Compound	Symmetry	Case	Method	Result	measured
CoCr3Sb4	P63/mmc, no. 194	-	GGA-PBE	ρ 7.48 g/cc; energy above the convex hull of competing phases 140 meV atom⁻¹; cohesive energy of the solid 3.47 eV per atom; DOS at EF 0.70 per eV per atom	-
Mn3Ge	Pm-3n, no. 223	-	r²SCAN	ρ 7.04 g/cc; energy above the convex hull of competing phases 75 meV atom⁻¹; cohesive energy of the solid 3.47 eV per atom; DOS at EF 0.57 per eV per atom	-
RuCoSi	F-43m	-	GGA-PBEsol	second-order elastic constant C12 192.2 GPa; second-order elastic constant C44 41.79 GPa; largest local magnetic moment (spin contribution) 0.865 μB; VRH Poisson's ratio 0.409; longitudinal sound velocity vl (polycrystalline) 5.982 km s⁻¹; polycrystalline transverse sound velocity 2.342 km s⁻¹	-
antiperovskite Mg3AsN	Pm-3m, no. 221	-	r2SCAN+rVV10	ρ 3.64 g/cc; energy above the convex hull of competing phases -49 meV atom⁻¹; cohesive energy of the solid 3.58 eV per atom	-
In3Pt2	P-3m1, no. 164	-	LDA	D(E) averaged from about 0.2 eV below to about 0.2 eV above EF 0.234 states/eV per atom	-
VFeNaO4	I-4, no. 82	-	r2SCAN+rVV10	computed band gap Eg 0.6 eV	-
cubic HgF2	-	in the CdF2 lattice	GW (G0W0 from PBE)	computed lowest direct band-gap energy E_dir 2.829 eV	-
Ga2LiSbO6	R3, no. 146	-	GGA-PBE	enthalpy of formation -1.7 eV per atom	-
Nb	Im-3m, no. 229	P = 12 GPa	GGA-PBEsol	cell parameter a 3.211 Å; ρ 9.322 g/cc; average distance from each atom to its closest neighbor 2.781 Å; shortest Nb–X distance (X in the first shell) 2.781 Å; maximum first-shell bond length around niobium 2.781 Å; (V − V0)/V0 -5.698 %	Nb (bc cubic, Im-3m) at ambient pressure: density = 8.57 g/cm³ (293 K); Nb (cubic, Im-3m) at ambient pressure: a = 3.3 Å
OsFeSr2O6	Fm-3m, no. 225	-	r²SCAN	enthalpy of formation -2.2 eV per atom	-
Zn2PCl	Pna21, no. 33	-	r²SCAN	ρ 3.72 g/cc; energy above the convex hull of competing phases 19 meV atom⁻¹; cohesive energy of the solid 2.58 eV per atom	-
GdNi4Sn	F-43m	-	r²SCAN	maximum magnetic moment on an individual atom 7.03 μB; spontaneous magnetization 0.00 T; modulus of the electron spin polarization P(EF) 0.0 %; energy change from FM to the most stable non-FM ordering -2 meV per magnetic atom	-
InCuCl4	I-4, no. 82	-	a fit to the RPA's screening (on r2SCAN's bands)	inverse screening length μ 1.24 Å⁻¹	-
zinc blende HfC	-	(110) face, 14.3 Å slab	GGA-PBE	γ_surf 2.0 J m⁻²	HfC (phase not stated): mean surface energy = 1.825 J/m² (1773 K, multiphase equilibrium)
LiInO2	I41/amd	-	GLLB-SC	computed band gap Eg 3.8 eV	band gap = 4.0 eV (tetragonal, powder, UV-vis diffuse reflectance)
AlScAs2	P3m1, no. 156	-	GW (G0W0 from PBE)	computed lowest direct band-gap energy E_dir 2.463 eV	-
LiAl	Fd-3m	on the lattice of LiZn	PET-OMAD-S (machine-learned potential)	Hill shear modulus 43.77 GPa; modulus of elasticity (Hill average) 110.2 GPa; second-order elastic constant C11 105.0 GPa; second-order elastic constant C12 62.07 GPa; second-order elastic constant C44 70.27 GPa; VRH Poisson's ratio 0.259	-
Cl2O	I41/amd, no. 141	-	DD-RSH-CAM	computed band gap Eg 4.9 eV	-
Ni9O10	C2/m, no. 12	-	r2SCAN+U	enthalpy of formation -1.1 eV per atom	-
Ga3In2As4Sb	R3m, no. 160	-	PET-OMAD-S (machine-learned potential)	mean atomic volume 26 Å³ per atom	-
MnKFr2O4	P21/m, no. 11	-	r2SCAN+U	ρ 5.65 g/cc; energy above the convex hull of competing phases -33 meV atom⁻¹	-
Be2CuBS4	I-4, no. 82	compare: mixture	GGA-PBEsol	DFT energy gap at the PBEsol level 1.93 eV	-
CrPdKF6	R3, no. 146	-	r2SCAN+U fit to orders, Monte Carlo	Curie temperature from energy mapping 148 K	-
Cu3Au-type Ir3Nb	-	-	GGA-PBE	mean atomic volume 15 Å³ per atom	volume = 14.75 Å³/atom (diffraction)
NbS3	P21/m, no. 11	without spin polarization	r2SCAN+rVV10	enthalpy of formation -0.9 eV per atom	-
Mn2Pt5Zn	P4/mmm	-	r²SCAN	mean atomic volume 15 Å³ per atom	-
NaMgTlPb	F-43m	-	r²SCAN	enthalpy of formation -0.2 eV per atom	-
SnF3	R-3	-	r2SCAN+rVV10	ρ 4.63 g/cc; cohesive energy of the solid 4.14 eV per atom	-
wurtzite GaSb	-	under uniaxial strain of -1.2% in the [11-20] direction	GGA-PBEsol	mean atomic volume 28 Å³ per atom	-
rock salt CaS	Fm-3m, no. 225	-	PET-OMat-S (machine-learned potential)	orientation-averaged phonon thermal conductivity at 300 K 22.98 W/(m K); Tr(κL)/3 at 300 K with zero isotopic mass variance 24.63 W/(m K)	-
Rb3CdInCl6	R-3c	-	r2SCAN+rVV10	net spin moment 0.0 μ_B/atom	-
TiScO3	R-3c, no. 167	-	MACE-MPA-0 (machine-learned potential)	lowest zone-center optical phonon frequency (negative if imaginary) -255.8 cm⁻¹	-